DFT-r2SCAN predicts that NdV2O6(IO3) in Pbcm has an atomic volume of 14.1 A^3/atom. In the lab, it shows a volume of 14.00 Å³/atom (100 K, diffraction). DFT-r2SCAN predicts that Al1 Au2 Sr1 Zn1 in I-4m2, no. 119 has a Bader volume averaged over Sr sites of 19.0 Å³, a Bader volume averaged over Au sites of 31.2 Å³, a Bader volume averaged over Zn sites of 15.5 Å³ and a Bader volume averaged over Al sites of 10.3 Å³. DFT-r2SCAN gives Ge3 Ir4 Mn1 Y2 in P-4m2, no. 115 a product of resistivity and electron mean free path along the least favourable axis of 42.9 ×10⁻¹⁶ Ω m². r2SCAN+rVV10 gives the Bi1 Ca1 F1 S2(100) surface in P4/nmm, no. 129 (outermost layer Bi1 Ca1 F1 S2, subsurface Bi1 Ca1 F1 S2) a calculated electronic band gap of the surface of 0.56 eV. r2SCAN+rVV10 predicts that NaCuInAlTe4 in I-4 has a calculated E_gap of 0.95 eV. HSE06, corrected for spin-orbit coupling gives pyrochlore Sn2Ta2O7 a calculated E_gap of 2.30 eV. DFT-r2SCAN gives Br6 Ga1 Sb1 in R-3, no. 148 a ρ of 4.729 g cm⁻³, a mean nearest-neighbor separation of 2.593 Å, a unit-cell parameter a of 6.683 Å, a unit cell dimension c of 18.27 Å and an average first-shell bond length around the Br site of 2.559 Å. r2SCAN + spin-orbit coupling gives O9 Sr3 Ta2 V1 in P-3m1, no. 164 a Ta orbital moment for magnetization along the a axis of -0.003 μB and a V orbital moment for magnetization along the a axis of -0.033 μB. DFT-r2SCAN gives Ba2 F18 Zn7 in P-1, no. 2 a Bader volume averaged over Ba sites of 23.3 Å³, a Bader volume averaged over Zn sites of 8.5 Å³ and a Bader volume averaged over F sites of 13.0 Å³. DFT-PBEsol predicts that Co1 Ni1 O2 in R-3m, no. 166 ((0001) in-plane biaxial strain of +2.4%) has a lowest ω_opt(Γ) (< 0 if imaginary) of 190.2 cm⁻¹. DFT-HSE06 gives a missing P atom in As1 P3 Si2 Zn2 in C2, no. 5 (2b position, fractional coordinates 0, 0.74, 0.5) an ε(0/+1) − E_v of 0.82 eV, a donor ionization energy (0/+1) of 1.08 eV, an acceptor ionization energy (-1/0) of 0.93 eV and an E_c − ε(-1/0) of 0.97 eV. DFT-HSE06 gives sodium iridate (Na2IrO3) in C2/m, no. 12 a highest Ir on-site moment magnitude within atom-centered spheres of 0.46 μB and a highest O on-site moment magnitude within atom-centered spheres of 0.12 μB. Experiment gives it an ordered moment of 0.22 μB (single crystal, for Ir, single-crystal neutron diffraction). DFT-r2SCAN predicts that Nd1 Rh1 Sn1 in P-62m, no. 189 has a DOS at the Fermi level of 0.79 per eV per atom. DFT-r2SCAN gives Ba4 Ir3 O10 in Cmce, no. 64 a 450 nm reflectance of 16 %, a 550 nm reflectance of 13 %, a 633 nm reflectance of 8 % and a 650 nm reflectance of 7 %. r2SCAN+U predicts that NaCoCl4 in P-1 has an E above hull of 100 meV per atom and a ρ of 2.58 g cm⁻³. r2SCAN+D3(BJ) predicts that Bi2 Ca1 S4 in R-3m, no. 166 has a unit-cell parameter a of 4.018 Å, a unit cell dimension c of 37.97 Å, a ρ of 5.501 g cm⁻³ and a mean nearest-neighbor separation of 2.764 Å. SCAN+rVV10 gives Au1 Cu1 Ti1 in P6/mmm, no. 191 ((1,1) superlattice) a density of states within about 0.4 eV of the Fermi energy of 0.646 states/eV per atom. DFT-r2SCAN gives 15R-zinc(II) sulfide (+3.6% strain applied along the [11-20] axis) a lowest ω_opt(Γ) (< 0 if imaginary) of 48.46 cm⁻¹, an average high-frequency dielectric constant of 5.402 and a polarization-averaged long-wavelength refractive index of 2.324. In the lab, unstrained ZnS (phase not stated) shows an electronic permittivity of 5.07 (square of refractive index, labelled sodium D line) and a refractive index of 2.356 (298 K). r2SCAN+rVV10 gives Br6 O1 Sr4 in P63mc, no. 186 a shortest Sr–O distance of 2.36 Å and a shortest Sr–Br distance of 3.10 Å. DFT-r2SCAN gives Ca1 Sn9 Y2 in P4/mmm, no. 123 an electric field gradient V_zz at Ca of 0.36 ×10²¹ V/m², an EFG asymmetry parameter η at the Ca site of 0.00, a magnitude of C_Q(Ca) of 0.352 MHz, a highest NQR transition frequency for Ca of 0.075 MHz, an electric field gradient V_zz at Y of -0.50 ×10²¹ V/m² and an EFG asymmetry parameter η at the Y site of 0.00. DFT-r2SCAN gives Ir1 K2 O6 Pa1 in Fm-3m, no. 225 a total magnetic moment per atom of 0.00 μB per atom. DFT-PBEsol gives NaLiGeTeO6 in R3 (+1% biaxial strain in the (0001) plane) an electron effective mass of 0.47 m0. DFT-r2SCAN gives In2 Rh3 Sn1 in P-3m1, no. 164 an imaginary part of the dielectric constant due to interband transitions at 3 eV of 11 and an imaginary part of the dielectric constant due to interband transitions at 5 eV of 10. DFT-r2SCAN gives Ag1 Ir1 Sc1 Zr1 in F-43m, no. 216 a color coordinate L* of 71, a colour parameter a* of -1, a CIE b* of 12 and a metric chroma C*_ab of 12.